DFT results

MgLi2O2 (P-3m1, #164) by MACE-MPA-0+D3(BJ) (machine-learned potential) -> minimum optical phonon frequency ω_min at the Γ point (imaginary modes negative) 288.8 cm⁻¹
K2NaOI (Cmcm, #63) by r²SCAN+rVV10 -> formation energy per atom -1.38 eV/atom
CdHgS2 (P3m1), +1.5% biaxial strain in the (0001) plane by GGA-PBE -> strain energy per atom 3.009 meV/atom, ⟨σ∥⟩ (tension positive) 1.299 GPa
KYbPd2H6 (Fm-3m, #225) by r²SCAN -> formation energy per atom -0.42 eV/atom
antiperovskite Ni3CdN, +1% (001) biaxial strain by SevenNet-l3i5 (machine-learned potential) -> strain energy per atom 1.435 meV/atom, ⟨σ∥⟩ (tension positive) 2.044 GPa
B1 MgO (110), 8.8 Å thick film by rigid-ion Morse (force field) -> surface energy σ 2.02 J m-2 [experiment: MgO (Fm-3m): mean surface energy 1.15 J/m² (surface enthalpy, heat of solution)]
Na3ScBr6 (P2_1/c, #14) by GGA-PBE -> ρ 3.37 g/cm^3, decomposition energy (negative if stable) 19 meV/atom, E_coh 3.19 eV/atom
ZrSiC2 (P3m1) by DFT-LDA -> theoretical band gap 0.82 eV
BaHfSe3 (P63/mmc) by GGA-PBE -> formation energy per atom -1.61 eV/atom
Y2CuGe6 (Amm2, #38) by r²SCAN -> ρ 6.43 g/cm^3, decomposition energy (negative if stable) 67 meV/atom, E_coh 4.37 eV/atom, DOS at EF 0.21 per eV per atom
Sn2GeSe6, sheet, in-plane εxx = εyy = +1.5% by GGA-PBE -> minimum optical phonon frequency ω_min at the Γ point (imaginary modes negative) 56.99 cm⁻¹
body-centered cubic Mo, [111] axis strained uniaxially by +1% by GGA-PBEsol -> phonon-limited in-plane resistivity ρab at 300 K 5.360 uOhm cm, ρc (phonon-limited, 300 K) 5.380 uOhm cm, electron-phonon coupling strength λ 0.431, mean free path le of conduction electrons at 300 K 12.58 nm [experiment: unstrained Mo (Im-3m): resistivity 5.17 μΩ cm (273 K); unstrained Mo (bcc, Im-3m): resistivity 5.4 μΩ cm (293 K), electron–phonon coupling constant 0.41 (by McMillan's formula, from McMillan equation with mu* = 0.13)]
LaNiBN (P4/nmm) by GGA-PBE -> volume 13.1 Å³/atom [experiment: volume 13.29 Å³/atom (diffraction)]
Ag2NiF6 (P2_1/c, #14) by r²SCAN -> magnetic moment per atom 0.00 μB/atom
wurtzite BN, [1-100]–[0001] shear strain: +1.5% by GW (G0W0 from PBE) -> theoretical band gap 6.71 eV [experiment: unstrained BN (phase not stated): band gap 6.4 eV (300 K, indirect)]
ScReAl (Imma, #74) by PBEsol, at 300 K with vibrations -> atomic volume at 300 K with phonon contributions (PBEsol) 16.99 Å³/atom